Computed values

[r2SCAN+rVV10] orthorhombic GeSiF6 in Fmmm: valence band DOS mass = 14 m₀, effective density of states in the valence band at 300 K = 1.3e+21 cm⁻³, VB1–VB2 splitting = 1.68 eV
[HSE06] Ca2GaRuO6 in P21/c: calculated band gap = 2.35 eV
[r2SCAN shifted to the HSE06 gap] Ti7Sn3O20 in Cmmm: a-axis refractive index at 589 nm = 2.30, real part of the refractive index for E ∥ b at 589 nm = 2.33, refractive index for 589 nm light polarised parallel to the c-axis = 2.46
[r2SCAN] monoclinic Ba2LaNbO6 in P21/c: m* of holes at 4° from the c-axis = 3.0 m₀, hole effective mass at 4° from the a* axis = 3.1 m₀, effective mass of holes in the b direction = 5.0 m₀
[r2SCAN+rVV10] monoclinic CsAuI2Br2 in P21/c: energy above the convex hull = 7 meV atom⁻¹, cohesive energy per atom = 2.54 eV/atom, ρ = 5.44 g/cm3, ΔE_f with SOC = -0.789 eV/atom
[HSE06] orthorhombic Ag3Al5 in Pmmm: density of states within about 0.2 eV of the Fermi energy = 0.318 states/eV per atom
[revTPSS] triclinic copper tungstate in P-1: volume per atom = 11.2 Å3/atom; vs experimental value: volume = 11.10 Å³/atom (diffraction)
[r2SCAN] rhombohedral Y3Ni2 in R-3: unscreened Drude plasma frequency ħω_p = 1.71 eV, smallest principal value of unscreened ħω_p = 1.65 eV, lowest plasmon energy ħω_pl = 12.83 eV, plasmonic figure of merit −ε′/ε″ at 633 nm = 0.21, solar absorptance at zero transmittance = 40 %, fraction of daylight transmitted by a 10-nm-thick film = 25 %
[r2SCAN+rVV10] triclinic TlCu2TeCl8 in P-1: m_e* (DOS) = 2.5 m₀, effective DOS N_c (T = 300 K) = 9.9e+19 cm⁻³, splitting between the lowest CB and the next like-spin CB = 1.74 eV, energy separation to the opposite-spin conduction band minimum = 1.79 eV, m_h* = 1.5 m₀, valence band DOS mass = 3.3 m₀
[r2SCAN] monoclinic Ag2Nb4O11 in Cc: root-mean-square displacement of silver atoms along a at 298 K = 0.153 Å, root-mean-square displacement of silver atoms along b at 298 K = 0.139 Å, u_rms of Ag along c at 298 K = 0.146 Å, root-mean-square displacement of niobium atoms along a at 298 K = 0.079 Å, root-mean-square displacement of niobium atoms along b at 298 K = 0.071 Å, u_rms of Nb along c at 298 K = 0.081 Å
[r2SCAN] trigonal Nb3VSn2C2 in P3m1, (0001) facet, terminated by V over C and, on the other side, terminated by Sn over Nb, C, Nb, Sn and Nb: average surface energy of the two slab faces = 1.73 J m-2, half the trace of the mean surface stress tensor (tensile positive) = 2.5 N/m
[r2SCAN+rVV10] monoclinic RbK(OH)Br in P21/m: H 1s electron count per atom (filled states) = 0.3, centroid of the occupied H 1s PDOS (E_VBM = 0) = -3.85 eV, Br 4p electron count per atom (filled states) = 5.8, centroid of the occupied Br 4p PDOS (E_VBM = 0) = -1.30 eV
[r2SCAN] spinel zinc thiochromite in Fd-3m: zz component of the Zn electric-field-gradient tensor in its principal axis system = 0.00 ×10²¹ V/m², zz component of the Cr electric-field-gradient tensor in its principal axis system = -0.85 ×10²¹ V/m², Cr quadrupolar asymmetry parameter η_Q = 0.00, magnitude of C_Q(Cr) = 3.08 MHz, Cr NQR frequency ν_NQR (highest line) = 1.54 MHz, zz component of the S electric-field-gradient tensor in its principal axis system = 3.10 ×10²¹ V/m²
[rSCAN] tetragonal CsLiHgSe2 in I-4m2: formation enthalpy = -1.05 eV/atom
[SevenNet-l3i5 (machine-learned potential)] rhombohedral NaScAg2Cl6 in R3: lowest zone-center optical phonon frequency (negative if imaginary) = 28.25 cm-1
[r2SCAN+rVV10] C10H10CuN4O6 in P21/c: Cu 3d electron count per atom (filled states) = 9.2, centroid of the occupied Cu 3d PDOS (E_VBM = 0) = -2.14 eV, C 2p electron count per atom (filled states) = 2.3, centroid of the occupied C 2p PDOS (E_VBM = 0) = -5.76 eV, O 2p electron count per atom (filled states) = 4.8, centroid of the occupied O 2p PDOS (E_VBM = 0) = -4.08 eV
[r2SCAN] hexagonal Zr10In3Sb3 in P-62m: magnitude of C_Q(Sb) = 127 MHz, Sb NQR frequency ν_NQR (highest line) = 33.9 MHz
[HSE06] trigonal KCaSbI6 in P312, (11-20) facet, 15.7 Å thick: surface energy σ = 0.13 J m-2
[r2SCAN+rVV10] monoclinic K3NpSe4 in P2/c: K 3p electron count per atom (filled states) = 6.0, centroid of the occupied K 3p PDOS (E_VBM = 0) = -13.04 eV, Np 6d electron count per atom (filled states) = 2.5, Np 5f electron count per atom (filled states) = 3.9, centroid of the occupied Np 5f PDOS (E_VBM = 0) = -0.90 eV, Se 4p electron count per atom (filled states) = 4.7
[SOGGA11] rhombohedral SrCa2Ni9 in R-3m: magnetic moment per atom = 0.18 Bohr magnetons per atom
[PBEsol] HgZn2S3 in R3m: lowest zone-center optical phonon frequency (negative if imaginary) = 34.21 cm-1
[r2SCAN + spin-orbit coupling] rock-salt PbTe in Fm-3m, holes (remark: The undoped crystal's own electrons and holes change the coefficient by 10 μV/K or more up to 10¹⁸ per cm³ at 300 K, up to 10¹⁹ at 600 K and up to 10²⁰ at 900 K, and the second set's often at heavier doping and lower temperature too. Those values hang on the gap, and on giving electrons and holes the same relaxation time. r2SCAN usually makes a gap too narrow. HSE06 gives these bands a gap of 0.20 eV): (S²σ/τ)_max at T = 300 K = 65 ×10¹⁰ W/(m K² s), (S²σ/τ)_max at T = 600 K = 140 ×10¹⁰ W/(m K² s), (S²σ/τ)_max at T = 900 K = 240 ×10¹⁰ W/(m K² s)
[r2SCAN] Ag4TeO5 in P-1: volume per atom = 13.9 Å3/atom
[r2SCAN] rhombohedral Sn8SSe3Te4 in R-3m: lowest zone-center optical phonon frequency (negative if imaginary) = -77.81 cm-1